DFT results

Task: estimate the HISS result for tetragonal MnFe2Co3 intermetallic [P4/mmm, no. 123] ((110) in-plane biaxial strain of +1.2%).
Answer: mean atomic volume 12.4 Å3/atom

Task: estimate the r2SCAN result for monoclinic B5InN3P3 [Cm, no. 8].
Answer: mean atomic volume 11.3 Å3/atom

Task: estimate the HSE06 result for tetragonal GeO6Ti2 [P4_2/mnm, no. 136].
Answer: mean atomic volume 10.0 Å3/atom

Q: What does r2SCAN give for orthorhombic Br2ClMgNa [Cmcm, no. 63]?
A: The mean atomic volume is 24.2 Å3/atom.

Q: What does r2SCAN+U give for Bi6FeTi4O18 [Fmm2]?
A: The mean atomic volume is 13.3 Å3/atom.

Q: What does r2SCAN+rVV10+SOC give for tetragonal Mg2Zr2Ga intermetallic [I4/mmm, no. 139]?
A: The mean atomic volume is 20.8 Å3/atom.

Q: What does HSE06 give for full-Heusler Co2FeGa?
A: The mean atomic volume is 12.0 Å3/atom.
Measurements on Co2FeGa (Fm-3m) find a volume of 11.80 Å³/atom (diffraction).

Q: What does PBEsol give for orthorhombic Ru3Zn intermetallic [Imm2, no. 44]?
A: The mean atomic volume is 13.4 Å3/atom.

Task: estimate the r2SCAN+rVV10 result for tetragonal Au5PSi [P4/mmm, no. 123].
Answer: mean atomic volume 17.5 Å3/atom

Task: estimate the HSEsol result for NaAsSe2 [Pbca].
Answer: mean atomic volume 26.0 Å3/atom
Experimentally, it has a volume of 26.13 Å³/atom (diffraction).

Task: estimate the HSE06 result for hexagonal palladium selenide PdSe [P6_3/mmc, no. 194].
Answer: mean atomic volume 18.1 Å3/atom
As measured, PdSe (P42/mbc) has a volume of 19.50 Å³/atom (153 K, diffraction).

Q: What does r2SCAN give for CrB-type BNi?
A: The mean atomic volume is 7.9 Å3/atom.
Experimentally, it has a volume of 8.02 Å³/atom (diffraction).

Task: estimate the r2SCAN+rVV10 result for orthorhombic La4S3Te2 [Cmce, no. 64].
Answer: mean atomic volume 27.9 Å3/atom

Q: What does r2SCAN give for hexagonal Nb2Mn3Pt intermetallic [P6_3/mmc, no. 194]?
A: The mean atomic volume is 15.2 Å3/atom.

Task: estimate the r2SCAN+rVV10 result for C6H4IN3 [P21/c].
Answer: mean atomic volume 11.7 Å3/atom
In experiments on it, the volume is 12.13 Å³/atom (120 K, diffraction).

Q: What does r2SCAN+U give for triclinic lithium manganese chromium oxide Li5Mn3Cr2O10 [P-1, no. 2]?
A: The mean atomic volume is 8.9 Å3/atom.

Task: estimate the r2SCAN result for monoclinic strontium copper phosphide SrCu3P2 [C2/m, no. 12].
Answer: mean atomic volume 16.1 Å3/atom

Q: What does LDA give for cubic hafnium zirconium carbide Hf3ZrC4 [Pm-3m, no. 221]?
A: The mean atomic volume is 12.1 Å3/atom.

Q: What does BLYP give for γ-MnS [P6_3mc, no. 186] (at p = 1.5 GPa) (remark: not the ground state)?
A: The mean atomic volume is 23.1 Å3/atom.
When MnS (F-43m) at ambient pressure is measured, the volume is 21.95 Å³/atom (diffraction).

Task: estimate the PET-MAD-S 1.6 (machine-learned potential) result for trigonal TiV5 intermetallic [P-3m1, no. 164].
Answer: mean atomic volume 14.0 Å3/atom

Q: What does PET-OMat-S (machine-learned potential) give for NaRhSe2 [P-3m1]?
A: The mean atomic volume is 21.0 Å3/atom.

Task: estimate the r2SCAN result for tetragonal CaLa14Al intermetallic [P4/mmm, no. 123].
Answer: mean atomic volume 36.1 Å3/atom

Task: estimate the r2SCAN result for Cm2Rh3Cu [R-3m].
Answer: mean atomic volume 17.5 Å3/atom

Q: What does r2SCAN give for orthorhombic Eu2NiRhIn4 intermetallic [Amm2, no. 38]?
A: The mean atomic volume is 22.5 Å3/atom.